{"compound": "silver iodide AgI", "space_group": "P3m1, #156", "method": "HSEsol", "mean atomic volume [A^3/atom]": 33.5, "experimental value": "AgI (P6mm): volume = 34.45 Å³/atom (diffraction)"}
{"compound": "wurtzite AlP", "space_group": "P63mc", "method": "CHGNet 0.3.0 (machine-learned potential)", "mean atomic volume [A^3/atom]": 20.9}
{"compound": "SrHfTeO6", "space_group": "P312", "method": "HSE06", "mean atomic volume [A^3/atom]": 14.8}
{"compound": "B2 N1 P1", "space_group": "P-4m2, #115", "system": "+1% uniaxial strain along [001]", "method": "GFN1-xTB (tight binding)", "mean atomic volume [A^3/atom]": 8.9}